r2SCAN gives YbZn2Sb2 (No. 164) a Tc with μ* = 0.10 of 0.00 K and a Tc with μ* = 0.16 of 0.00 K. r2SCAN predicts that Y3Ag2Al4 (No. 12) has a cell volume per atom of 21.5 A^3/atom. PBEsol+DMFT at 600 K with a fixed double counting, paramagnetic gives PtTe2 (P-3m1) (double counting: fixed, bands: pbesol, kelvin: 600) an energy gap from paramagnetic DMFT of 0.0 eV, an effective mass enhancement from dynamical mean-field theory of 1.02, a linear specific-heat coefficient γ (DMFT, per f.u.) of 3.2 mJ/(mol K²), a long-time local moment from DMFT of 0.04 μB and an instantaneous local moment (DFT+DMFT) of 0.932 μB. As measured, PtTe2 (1T monolayer, P-3m1) has a band gap of 0.51 eV (monolayer, film, scanning tunneling spectroscopy). r2SCAN predicts that YGaO2S (P4mm) (remark: doubtful) has a harmonic mean of the directional hole effective masses of 0.767 m0. r2SCAN+rVV10 gives SnS2 (No. 166) a Sn c-axis RMS displacement at 298 K of 0.143 Å, an rms vibrational amplitude of tin in a direction perpendicular to c at 298 K of 0.082 Å, a S c-axis RMS displacement at 298 K of 0.113 Å and an rms vibrational amplitude of sulfur in a direction perpendicular to c at 298 K of 0.102 Å. r2SCAN gives La8Ti2Nb2W12O51 (No. 147) a calculated band gap E_g of 0.00 eV. HSE06 predicts that V4OF11(010) (No. 1) (terminated by 2 F, with V2F2 beneath, from the bulk band edges) has a surface ionization energy of 8.36 eV. r2SCAN predicts that NbNi4Ir (No. 216) has a formation enthalpy of -0.28 eV/atom. r2SCAN predicts that SrMg2Ag3 (P6/mmm) has an ε_2 at 3 eV excluding the intraband (Drude) term of 4.3 and an ε_2 at 5 eV excluding the intraband (Drude) term of 3.4. r2SCAN predicts that ThCr2Si2-type CeIr2Si2(103) (Ir-terminated, with Si, pattern: 2 of 2 that end so beneath) has an on-site magnetic moment μ of the outermost Ce atoms of 0.97 μB. r2SCAN gives Mn7PdN2 (No. 123) a ρ of 6.82 g/cm3, an energy relative to the most stable decomposition products of 6 meV atom⁻¹, an atomization energy per atom of 4.05 eV/atom and a density of states at the Fermi level of 0.39 per eV per atom. r2SCAN gives TiCrAs (No. 189) a color coordinate L* of 78, a CIELAB a* of 1, a yellowness (b*) of 1 and a CIE 1976 a,b chroma of 2. GW (G0W0 from r2SCAN) gives In6AlP5Sb2 (No. 1) a calculated largest energy gap near the Fermi level of 0.824 eV and a calculated gap between the highest occupied and lowest unoccupied levels of 0.824 eV. r2SCAN gives K2Ru3O8 (C2/m) a cell volume per atom of 14.8 A^3/atom. HSE12s+SOC gives LaNi2Al5(010) (No. 71) (7.0 Å film) (remark: doubtful: it includes the strain energy of another functional's geometry) a surface formation energy of 1.73 J/m^2. r2SCAN predicts that La3Mg2Cu4 (No. 12) has an elastic stiffness constant C46 of -5.7 GPa. r2SCAN+rVV10 gives the tetragonal Nb3Si(100)/cubic SnTe(100) interface (remark: this method failed a lab check: work of separation) a work of separation per unit area of 2.25 J/m^2. r2SCAN shifted to the HSE06 gap + spin-orbit coupling predicts that Bi2OSe2 (Ibam) has a calculated absorption onset energy minus bandgap of 0.10 eV, an optical absorption edge at 10 μm⁻¹ (direct transitions only) of 1.63 eV, a linear absorption coefficient (direct transitions, 589 nm) of 37 per μm and a limiting efficiency of a 0.5-micrometre-thick solar cell based on the direct absorption spectrum of 29.8 %. r2SCAN predicts that ScZrNO2 (No. 24) has a harmonic mean of the directional hole effective masses of 0.988 m0. r2SCAN predicts that CaPdGa3 (No. 107) has a Ca 3d contribution to N(E_F) in states per eV per Ca atom of 0.32, a Pd 4d contribution to N(E_F) in states per eV per Pd atom of 0.21, a Ga 4s contribution to N(E_F) in states per eV per Ga atom of 0.058 and a Ga 4p contribution to N(E_F) in states per eV per Ga atom of 0.35. r2SCAN+rVV10 predicts that CuAlSnSe4 (No. 82) (remark: without LO-TO splitting) has a highest phonon wavenumber at q = 0 (without LO–TO splitting) of 355 cm-1. r2SCAN gives Pd4Ag4Au (I4/mmm) a DOS(E_F) of 0.34 per eV per atom. r2SCAN+U gives Ba4Y2Cu6NiO15 (No. 8) an elastic stiffness constant C46 of 0.0 GPa. r2SCAN gives AgZnSb (C2/m) a plasma frequency ω_p of 2.06 eV, an RMS Fermi velocity of 5.83 ×10⁵ m/s, a ρ_0 × λ of 73.3 ×10⁻¹⁶ Ω m², a lowest Drude plasma frequency of 1.50 eV, a largest principal plasma frequency of 2.35 eV and a product of bulk resistivity and mean free path (ρ_0λ) along the optimal axis of 58.4 ×10⁻¹⁶ Ω m². r2SCAN+rVV10 predicts that TlNpSn2Cl8 (No. 2) has a formation enthalpy of -1.59 eV/atom. r2SCAN+rVV10 predicts that MnSbSe2I (No. 12) has a m_e* along b of 0.18 m0, an effective electron mass at 5° to the [101] direction of 0.67 m0 and an effective electron mass at 11° to the [10−1] direction of 2.9 m0. HSE06 predicts that CsKTa2O6 (No. 225) has a ρ of 7.894 g/cm3, an average distance from each atom to its closest neighbor of 2.191 Å, an a of 8.093 Å, a mean separation ⟨d⟩ between potassium and its 12 closest neighbors of 2.861 Å and a mean separation ⟨d⟩ between cesium and its 12 closest neighbors of 2.861 Å. r2SCAN+U gives KMnF3 (No. 62) a ρ of 3.44 g/cm3. In experiments on KMnF3 (perovskite, Pm-3m), the density is 3.42 g/cm³. r2SCAN gives TiNbSnB (No. 187) an average interband ε₂ between 800 and 2500 nm of 31. r2SCAN+rVV10 gives CsKIn2I8 (No. 148) a K NQCC (absolute value) of 0.118 MHz, a highest-frequency K NQR line of 0.059 MHz, an indium electric field gradient (V_zz) of -1.27 ×10²¹ V/m², a η of the EFG at In of 0.00, an In NQCC (absolute value) of 23.6 MHz and a highest-frequency In NQR line of 3.94 MHz. r2SCAN+U gives MnSn2O6 (P42/mnm) (at 600 K) a frequency at which the normalised accumulated lattice thermal conductivity reaches 50% of 85 cm-1 and a frequency at which the normalised accumulated lattice thermal conductivity reaches 90% of 219 cm-1. r2SCAN gives RhAuGe2 (R-3m) a Rh 4d contribution to N(E_F) in states per eV per Rh atom of 0.95, an Au 5d contribution to N(E_F) in states per eV per Au atom of 0.20, a Ge 4s contribution to N(E_F) in states per eV per Ge atom of 0.033 and a Ge 4p contribution to N(E_F) in states per eV per Ge atom of 0.45.